First-principles data

ScIrRhAl [I4̄m2]; r2SCAN+SOC; volume 15 Å³ per atom
AuPbAs [R3m]; PET-MAD-S 1.6+D3(BJ) (machine-learned potential); volume 32 Å³ per atom
ScMgAu₂Si₂ [P6̄m2]; r2SCAN meta-GGA; volume 17 Å³ per atom
AlNbO₄ (aluminum niobate) [P2₁/c]; GGA-PBEsol; volume 10 Å³ per atom
KCdSbCl₆ [P312]; r2SCAN meta-GGA; volume 31 Å³ per atom
CaYTe₂ [P4/nmm]; r2SCAN+rVV10; volume 30 Å³ per atom
LaMg₂Pd [Cmcm]; r2SCAN meta-GGA; volume 24 Å³ per atom
Ti₆Mn₅In [Immm]; r2SCAN meta-GGA; volume 16 Å³ per atom
TiMn₂Ga₅ [I4/mmm]; PET-OMat-S (machine-learned potential); volume 15 Å³ per atom
CrMn₂Fe [Fm3̄m]; MEAM (force field); volume 12 Å³ per atom
Au₂Ni₂In₂BiSb [Pm]; PET-OMat-S (machine-learned potential); volume 21 Å³ per atom
Rb₆HCl₅ [C2/m]; r2SCAN+rVV10; volume 34 Å³ per atom
CBi₂ [P2/m]; HSE06+D3; volume 25 Å³ per atom
NaCu₂NbS₄ [Ama2]; r2SCAN meta-GGA; volume 24 Å³ per atom; vs observed: volume 23.76 Å³/atom (293 K, diffraction)
LiZnP (lithium zinc phosphide) [P6₃mc]; r2SCAN meta-GGA; volume 15 Å³ per atom; vs observed: LiZnP (F-43m): volume 16.08 Å³/atom (diffraction)
Na₂InScS₄ [P3̄m1]; r2SCAN0; volume 21 Å³ per atom
Ba₆IrAg₃ [P2₁/c]; r2SCAN meta-GGA; volume 42 Å³ per atom
CdHfSiO5 [C2/c]; r2SCAN meta-GGA; volume 13 Å³ per atom
Sc6RhN4 [I4/mmm]; r2SCAN meta-GGA; volume 13 Å³ per atom
Pd₅Pt₂Cu₄ [C2/m]; r2SCAN meta-GGA; volume 14 Å³ per atom
LiYW₂O₈ (lithium yttrium tungstate) [P2/c]; r2SCAN meta-GGA; volume 12 Å³ per atom
FrSnSe2S [P-1]; r2SCAN+rVV10; volume 33 Å³ per atom
CoPt₇ [Fm3̄m]; r2SCAN meta-GGA; volume 15 Å³ per atom
V₂Te₂O₇F₂ [P1̄]; r2SCAN+U+rVV10; volume 13 Å³ per atom; vs observed: volume 13.18 Å³/atom (293 K, diffraction)
NiGe [P213]; r2SCAN meta-GGA; volume 13 Å³ per atom; vs observed: NiGe (Pnma): volume 13.40 Å³/atom (diffraction)
ScRu₂CP [Cmcm]; PET-OMat-S (machine-learned potential); volume 14 Å³ per atom
LiFe2Ge [Pmmn]; r2SCAN meta-GGA; volume 12 Å³ per atom
In₂Al₂N₃P [Cm], uniaxial [001] strain of +0.5%; PET-OMat-S+D3(BJ) (machine-learned potential); volume 15 Å³ per atom
Ba₆Rh₂Ag [P3̄1m]; r2SCAN meta-GGA; volume 45 Å³ per atom
AuMnS₂ [P2/c]; GGA-PBEsol; volume 16 Å³ per atom
Rb₂CsYF₆ [Fm3̄m]; SevenNet-0 (machine-learned potential); volume 25 Å³ per atom
TmPdSn [Pnma]; r2SCAN meta-GGA; volume 21 Å³ per atom